First-principles data

Pd₂Ti [I4/mmm] by r2SCAN meta-GGA → DOS near EF (about ±0.2 eV) 0.639 states/eV per atom, mean magnitude of the group velocity on the Fermi surface 3.416 10⁵ m/s, orientationally averaged unscreened plasma frequency 4.487 eV, unscreened plasma energy in the basal plane 5.006 eV, c-axis unscreened plasma energy 3.208 eV, direction-averaged ρλ 11.45 10⁻¹⁶ Ω m²
body-centered cubic Mo, -0.8% isotropic strain within the (001) plane by PW91 → DOS near EF (about ±0.2 eV) 0.645 states/eV per atom, mean magnitude of the group velocity on the Fermi surface 7.797 10⁵ m/s, orientationally averaged unscreened plasma frequency 8.692 eV, unscreened plasma energy in the basal plane 8.695 eV, c-axis unscreened plasma energy 8.687 eV, direction-averaged ρλ 5.925 10⁻¹⁶ Ω m² [experimental value: Mo (Im-3m): product of resistivity and mean free path = 7.7 10⁻¹⁶ Ω m² (film, 295 K, by Fuchs' model, Fuchs-Sondheimer fit of resistivity against thickness); unstrained Mo (Im-3m): plasma energy = 5.78 eV (from infrared Drude fit, optical)]
NbAlHf₂N₄ [I4̄m2] by r2SCAN meta-GGA → DOS near EF (about ±0.2 eV) 0.219 states/eV per atom
B1 HfC, under 12 GPa pressure by DFT (PBEsol) → DOS near EF (about ±0.2 eV) 0.142 states/eV per atom, shear modulus (VRH average) 214.2 GPa, VRH Young's modulus 520.0 GPa, elastic stiffness coefficient c11 661.8 GPa, elastic stiffness coefficient c12 122.9 GPa, elastic stiffness coefficient c44 183.7 GPa [experimental value: HfC (B1 NaCl, Fm-3m) at ambient pressure: C11 = 500 GPa (298 K), C12 = 114 GPa (298 K), C44 = 180 GPa (298 K); HfC (Fm-3m) at ambient pressure: Young's modulus = 424.4 GPa (298 K, density 11.94 g/cm3); HfC (rock salt, Fm-3m) at ambient pressure: shear modulus = 179 GPa]
α-Ti [P6₃/mmc], under 12 GPa pressure by DFT (PBE) → DOS near EF (about ±0.2 eV) 0.966 states/eV per atom, orientationally averaged unscreened plasma frequency 4.242 eV, unscreened plasma energy in the basal plane 4.179 eV, c-axis unscreened plasma energy 4.365 eV, direction-averaged ρλ 10.70 10⁻¹⁶ Ω m², basal-plane resistivity scaling figure of merit (ρ0λ) 11.87 10⁻¹⁶ Ω m² [experimental value: Ti (P63/mmc) at ambient pressure: plasma energy = 2.52 eV (Drude fit by eye to infrared optical constants)]
Cu₃Pt₂ [P3̄m1] by DFT-LDA → DOS near EF (about ±0.2 eV) 0.913 states/eV per atom
CuRuMo₂ [P4mm] by WC → DOS near EF (about ±0.2 eV) 1.032 states/eV per atom, mean magnitude of the group velocity on the Fermi surface 2.499 10⁵ m/s
hcp Mg, under 0.5 GPa pressure by DFT-LDA (remark: doubtful) → DOS near EF (about ±0.2 eV) 0.352 states/eV per atom